Calculated properties

Compound	Space group	System	Method	Remark	Result	measured
Ni4Mn3Co	P4/mmm, no. 123	+0.8% [110] uniaxial strain	MEAM (force field)	not the ground state	frequency of the lowest Γ-point optical mode (negative values denote imaginary frequencies) 66.78 cm^-1	-
SnLa2Te	R-3m, no. 166	-	GGA-PBEsol	-	K0 53 GPa	-
CaNiNpO6	C2/c	-	HSE	-	calculated electronic band gap 2.4 eV	-
MnFe4Ir15	P4/mmm	-	r²SCAN	-	mean Bader atomic volume of manganese 8.9 Å³; mean Bader atomic volume of iron 9.0 Å³; mean Bader atomic volume of iridium 15.4 Å³	-
C18H10F6	P-1	at 6 GPa	r2SCAN+D3(BJ)	-	volume per atom 8 Å³/atom	C18H10F6 (P-1) at ambient pressure: volume 10.45 Å³/atom (183 K, diffraction)
AgFeKF6(100) surface	C2, no. 5	thickness t = 8.8 Å	GGA-PBEsol	doubtful: the cells may be in different spin or electronic states, so their differences needn't come from the stated change	CBM depth below vacuum 6.5 eV	-
Zn3Ag2La2	C2/m, no. 12	-	r²SCAN	-	ΔEf -0.3 eV per atom	-
TiCrMnO6	P42nm, no. 102	-	r2SCAN+U	-	hole effective mass in the ab plane 1.6 m₀; effective hole mass along the crystallographic c axis 17 m₀	-